NaCl-type CsI was studied in DFT-PBEsol, where its mean linear thermal expansion coefficient at 300 K equals 40.60 10⁻⁶/K, its mean Grüneisen parameter at 300 K equals 1.656, its heat capacity at constant pressure at 300 K equals 52.64 J/(mol K) and its entropy at 298.15 K equals 126.22 J/(mol K). When CsI (B2, Pm-3m) is measured, the standard entropy is 123.1 J/(mol K) (298.15 K). When CsI (Pm-3m) is measured, the Grüneisen parameter is 2 (298.15 K, thermodynamic) and the heat capacity is 52.2 J/(mol K). When CsI (cubic, Pm-3m) is measured, the linear thermal expansion coefficient is 50 10⁻⁶/K (single crystal).